* orthorhombic Y₂SiO₅ [Pnma, orthorhombic]: r2SCAN elastic constant (C11) 240 GPa, elastic constant (C12) 108 GPa, elastic constant (C13) 109 GPa, elastic constant (C22) 271 GPa, elastic constant (C23) 134 GPa, elastic constant (C33) 237 GPa
* hexagonal AuAgPt₆B₂ [P6/mmm, hexagonal]: r2SCAN electrons per atom (filled shells, Pt 5d) 8.9, band centre from the Fermi level (filled shells, Pt 5d) -3.50 eV, electrons per atom (filled shells, Ag 4d) 9.9, band centre from the Fermi level (filled shells, Ag 4d) -3.98 eV, electrons per atom (filled shells, Au 5d) 9.8, band centre from the Fermi level (filled shells, Au 5d) -3.57 eV
* Os(0001) on Ta2C(0001) (anti-CdI2 structure): r²SCAN+rVV10 work of separation 6.37 J/m², work of adhesion (at most twice the metal's surface energy) 6.37 J/m², contact angle 42 degrees, spacing 2.33 Å
* thortveitite-type V₂Zn₂O₇: r2SCAN highest mode slope 1.8 cm-1/GPa, highest mode Gruneisen parameter 0.16, bulk modulus 83 GPa [experiment: V2Zn2O7 (C2/c): bulk modulus 58 GPa (powder, synchrotron XRD under pressure)]
* orthorhombic MnK₂O₄ [Pnma, orthorhombic]: r²SCAN+U vibrational free energy (50 K) 58 meV/atom, vibrational free energy (100 K) 54 meV/atom, vibrational free energy (200 K) 38 meV/atom, vibrational free energy (298 K) 13 meV/atom, vibrational free energy (600 K) -101 meV/atom, vibrational free energy (1000 K) -308 meV/atom
* InGaZnO4 [P2/m], Al on Ga's site next to a vacancy of Zn, an ordered alloy: HSE06 (remark: the host may rearrange around Al_Ga–v_Zn(0); Al_Ga–v_Zn can rearrange into a lower defect) metastable transition level above valence band (0/-1) 1.21 eV, metastable transition level below conduction band (0/-1) 1.77 eV
* rhombohedral BiYO₃ [R3̄, rhombohedral], evaluated at temperature T = 300 K: r2SCAN lattice thermal conductivity (a) 3.4 W/(m K), lattice thermal conductivity (b) 3.4 W/(m K), lattice thermal conductivity (c) 3.1 W/(m K)
* tetragonal CuFeSb [P4/nmm, tetragonal]: PBEsol resistivity at 300 K 21 μΩ cm
* rhombohedral AgCaSCl [R3m, rhombohedral]: optPBE-vdW volume 25 Å³/atom
* CaY2In2 [P4/mbm]: r2SCAN field gradient Vzz (Y) 5.14 ×10²¹ V/m², field gradient's asymmetry (Y) 0.28
* monoclinic Zr₃S₂Se₄ [C2/m, monoclinic], 2D slab, 3-layer: rVV10 cleavage energy 0.4 J/m2
* Cd2BiSbO6 [R-3]: TM (remark: doubtful: it includes the strain energy of another functional's geometry) formation energy -1.4 eV/atom
* Ta₀.₄₄Si₀.₃₁Hf₀.₂₅O₂.₂₂ glass: r²SCAN with HSE06's shift (remark: a learned potential made the glass) computed Tauc gap 5.041 eV, refractive index at 633 nm 1.901
* La3Au2As4 [C2/m]: HSE06 density of states within about 0.2 eV of the Fermi level 0.234 states/eV per atom
* rhombohedral BaZrB₂O₆ [R3̄, rhombohedral]: r²SCAN+rVV10 volume 13 Å³/atom [experiment: BaZrB2O6 (R3c): volume 13.07 Å³/atom (diffraction)]
* orthorhombic Sr₃TeSe₂ [Immm, orthorhombic]: r²SCAN+rVV10 nearest neighbours (Sr–Se) 3.11 Å, nearest neighbours (Sr–Te) 3.20 Å
* rhombohedral InAg₂Ba [R3̄m, rhombohedral]: r2SCAN magnetisation 0.030 T, spin polarisation at Fermi level -17 %
* cubic Sn₄Ir₄Sr₃ [I4̄3m, cubic]: r2SCAN elastic constant (C11) 146 GPa, elastic constant (C12) 82.4 GPa, elastic constant (C44) 40.1 GPa
* HoMnO3 [Pnma]: r²SCAN+U mean on site force constant (Ho) 221 N/m, mean on site force constant (Mn) 339 N/m, mean on site force constant (O) 184 N/m
* orthorhombic PtPdYb₂Sb₂ [Pmn2₁, orthorhombic], periodic 2/2 multilayer: r2SCAN bulk modulus 89 GPa
* NaCu2AuCl8 [P2/m]: r²SCAN+rVV10 formation energy -0.9 eV/atom
* AlSb [F-43m], interstitial Al: r²SCAN+rVV10 with HSE06 band edges zero phonon line (hole capture at charge 0) 1.60 eV, relaxation energy (hole capture at charge 0) 0.09 eV, emission peak if radiative (hole capture at charge 0) 1.51 eV, emission width at 300 K (hole capture at charge 0) 0.16 eV
* hexagonal FeY₆As₂ [P6̄2m, hexagonal]: PBEsol+DMFT largest lasting moment of a d shell in the paramagnet 0.402 μB, largest instantaneous moment of a d shell 1.879 μB, mass enhancement of the quasiparticles 1.085
* KBiSTe [R3m], R3m order with 50% unlike pairs: r2SCAN computed band gap 1.6 eV
* rhombohedral Mn₃CoLi₂O₈ [R3̄m, rhombohedral]: r²SCAN+U density 4.36 g/cm³
* P63/mmc Zr2InN(0001) on P3121 Te(10-10): r²SCAN+rVV10 (remark: this method failed a lab check: work of separation) work of separation 3.44 J/m²
* orthorhombic CaB₂H₈ [Fddd, orthorhombic]: r2SCAN volume 11 Å³/atom
* SrPt2Ga2 [P4/nmm]: r2SCAN interband ε2 (3 eV) 6.6, interband ε2 (5 eV) 4.8
* cubic RhFeTi₂ [Fm3̄m, cubic]: LDA density of states within about 0.4 eV of the Fermi level 1.098 states/eV per atom, largest spin moment on one atom 0.000 μB
* trigonal SbNi₈CuSn₂ [P3m1, trigonal]: r²SCAN+rVV10 computed band gap 0.0 eV
* tetragonal Sn₂Ag₃Ni₃ [P4mm, tetragonal], biaxial ε_∥ = -1.2%, (001) plane: PET-OMat-S (machine-learned potential) (remark: doubtful: it relaxed to a cell whose proportions differ from the given one's by over 8%) volume 16 Å³/atom
* triclinic PtC₂N₂H₈Cl₂ [P1̄, triclinic]: r²SCAN+rVV10 mean Bader basin volume (N) 11.1 Å³, mean Bader basin volume (H) 4.5 Å³, mean Bader basin volume (Pt) 19.1 Å³, mean Bader basin volume (C) 8.0 Å³, mean Bader basin volume (Cl) 27.9 Å³